DFT results

[r²SCAN+D3(BJ)] MoSeTe (P1) (remark: doubtful: it includes the strain energy of another functional's geometry): energy of formation = -0.45 eV per atom
[r²SCAN+rVV10] PtO2N2 (R-3m, No. 166): mean electron mass = 3.80 electron masses
[r2SCAN meta-GGA] K2NHS2O6 (C2/c, No. 15) (remark: has imaginary modes; without LO-TO splitting): top optical phonon = 3550 cm⁻¹
[DFT (PBEsol)] InBi3Te4 (I4/mmm): density of states within about 0.2 eV of the Fermi level = 0.517 states/eV per atom
[r2SCAN meta-GGA] Na6Ge2S7 (C2/c, No. 15): nearest neighbours (Ge–S) = 2.19 Å, nearest neighbours (Na–S) = 2.72 Å
[r²SCAN+rVV10] C14H15ClN2O (P-1, No. 2): hole mass (at 18° from [11−1]) = 8.0 m_e, hole mass (at 18° from [111]) = 9.9 m_e, hole mass (at 8° from [1−10]) = 19 m_e
[r2SCAN meta-GGA] Ti3Ir2Ga3 (P-62m, No. 189): resistivity times mean free path along worst axis = 51.9 ×10⁻¹⁶ Ω m²
[r²SCAN+rVV10 with HSE06 band edges] WMoS4 (P-3m1, No. 164), Vac_S, 2d (1/3, 2/3, z) with z = 0.44, growth limit where the defect's ΔH_f is lowest: formation energy with Fermi level at valence band top (charge 0) = 1.77 eV, formation energy with Fermi level at valence band top (charge -1) = 2.68 eV, formation energy with Fermi level at valence band top (charge -2) = 3.75 eV
[r²SCAN+U] orthorhombic YNiO3 perovskite: states at the Fermi level per eV per atom of its element (Y 4d) = 0.013, states at the Fermi level per eV per atom of its element (Ni 3d) = 0.18, states at the Fermi level per eV per atom of its element (O 2p) = 0.13
[r2SCAN meta-GGA] LuAu2 (P6/mmm, No. 191), uniaxial strain ∥ [0001]: +3.6%: mean transverse strain = -0.562 %
[r2SCAN meta-GGA] La2Ni4AgAs3 (P-4m2, No. 115): nearest neighbours (Ni–As) = 2.35 Å, nearest neighbours (Ni–Ag) = 2.47 Å, nearest neighbours (La–Ni) = 3.14 Å
[DFT (PBEsol)] L12 Fe3Pt (Pm-3m): density of states within about 0.2 eV of the Fermi level = 1.124 states/eV per atom, mean Fermi velocity = 2.943 10⁵ m/s, spin polarisation near the Fermi level = -44.03 %, largest spin moment on one atom = 2.620 μB, energy relative to the P2/m structure = -20.49 meV/atom [observed: ordered moment = 2.7 μB (for Fe)]
[HSE06 hybrid DFT] MgHg2S3 (Cmc21, No. 36), Vac_Hg (remark: further charges may be stable): transition level below conduction band (+4/+2) = 1.54 eV, transition level above valence band (+2/-2) = 0.92 eV, transition level below conduction band (+2/-2) = 0.83 eV
[r2SCAN meta-GGA] WPdNi2Ge2 (P4mm, No. 99), under +3.38% shear between [110] and [001]: density of states within about 0.2 eV of the Fermi level = 0.750 states/eV per atom, energy relative to the unstrained cell = 2.585 meV/atom, shear stress = 1.812 GPa
[r²SCAN+U] Ba2ZrMoO6 (I4/mmm): rms displacement along one axis at 298 K (Ba) = 0.079 Å, rms displacement along one axis at 298 K (Zr) = 0.055 Å, rms displacement along one axis at 298 K (Mo) = 0.051 Å, rms displacement along one axis at 298 K (O) = 0.087 Å
[r²SCAN+rVV10] As2O3 (P21): energy above hull = 8 meV/atom, cohesive energy = 4.23 eV/atom, density = 4.14 g/cm³ [observed: As2O3 (phase not stated): cohesive energy = 4.16 eV per atom (heats of formation), density = 3870 kg/m³]
[DFT-LDA] TiNbWAl9 (Cm, No. 8), Vac_Al^{0} (next to 8 Al, 3 Ti and 1 W), 36-atom cell, chemical potentials of the pure elements (remark: doubtful: it includes the strain energy of another functional's geometry): defect formation energy = 2.32 eV
[r2SCAN meta-GGA] La3Ga2Sn3 (Cmcm, No. 63): states at the Fermi level per eV per atom of its element (La 5d) = 0.44, states at the Fermi level per eV per atom of its element (La 4f) = 0.066, states at the Fermi level per eV per atom of its element (Ga 4s) = 0.019, states at the Fermi level per eV per atom of its element (Ga 4p) = 0.21, states at the Fermi level per eV per atom of its element (Sn 5s) = 0.009, states at the Fermi level per eV per atom of its element (Sn 5p) = 0.17
[DFT (PBEsol)] KRbPdO2 (C2/m, No. 12): highest zone-centre vibration of the computed cell = 523.1 cm⁻¹, energy of mixing from Rb2PdO2 and K2PdO2 in the Immm structure = 4.822 meV/atom
[a dielectric-dependent hybrid + SOC] La0.5Y0.5Al0.5Ga0.5O3/lanthanum aluminate heterojunction, (001) orientation, at the in-plane lattice constant of La0.5Y0.5Al0.5Ga0.5O3: hole barrier from the first layer into the second = -0.149 eV, theoretical first layer's gap = 7.115 eV, theoretical second layer's gap = 5.657 eV
[MS0] MgInAlO4 (Cm), neutral Al vacancy (4-fold site), 28-atom cell: net spin moment of the cell = 3.001 μB, largest spin moment on one atom = 0.611 μB
[DFT (PBEsol)] Fe2Sn (P-3m1): energy of formation = 0.12 eV per atom
[r²SCAN+rVV10] strontium nitride iodide (10-11) with a lithium bromide (100) overlayer: work of separation = 0.237 J/m², shortest distance across = 2.71 Å, interface dipole = -0.642 eV
[r²SCAN+U] ScCr2VO6 (R3, No. 146): site moments (V) = 1.53 μB